DFT results

Formula	Symmetry	System	Functional	Result	experiment
GaBP2	P-4m2, no. 115	at p = 3 GPa	DFT (PBEsol)	minimum optical phonon frequency ω_min at the Γ point (imaginary modes negative) 159.1 cm⁻¹; average κ_L at 300 K 86.23 W/(m·K); phonon thermal conductivity perpendicular to the c-axis at 300 K 95.98 W/(m·K); κ_ph ∥ c at 300 K 66.73 W/(m·K); average lattice thermal conductivity of the isotopically pure crystal at 300 K 95.00 W/(m·K)	-
Fe2Co3F15	P1, no. 1	-	r²SCAN+U	magnetic moment per atom 0.00 μB/atom	-
La2YMn3O9	Pnma	double counting: following, kelvin: 600	PBEsol+DMFT at 600 K	magnetic-ion contribution to the states at the poorer edge of that gap 64 %	-
(110) rutile-type silicon(IV) oxide surface	-	5.9 Å slab	DFT (PBE)	conduction band minimum below the vacuum level 4.01 eV	SiO2 (phase not stated): surface electron affinity 0.9 eV
rock-salt cadmium(II) telluride	Fm-3m, no. 225	-	revTPSS	DOS within ~0.2 eV of E_F 0.387 states/eV per atom; average Fermi velocity 5.446 10⁵ m/s	-
Pb5Ta4O15	R-3m	-	HSE06 hybrid DFT	magnetic moment per atom 0.00 μB/atom	-
ZnICl	P3_1, no. 144	-	r2SCAN meta-GGA	high-frequency dielectric constant 3.59	-
ScCo3B2	P6/mmm	-	DFT (PBEsol)	magnetic moment per atom 0.00 μB/atom	-
InCuTi2	I4/mmm, no. 139	-	DFT (PBEsol)	minimum optical phonon frequency ω_min at the Γ point (imaginary modes negative) 129.2 cm⁻¹	-
L12 Pt3Ga	Pm-3m	-	DFT (PBE)	enthalpy of formation -0.43 eV/atom	formation enthalpy -165 kJ/mol (powder, direct synthesis calorimetry at 1373 K)
(102) PdCa2H4 surface	I4/mmm, no. 139	-	r²SCAN+rVV10	surface formation energy 0.81 J/m²	-
K4AsI	I4_1/amd, no. 141	-	r2SCAN meta-GGA	average volume per atom 44.4 Å3/atom	-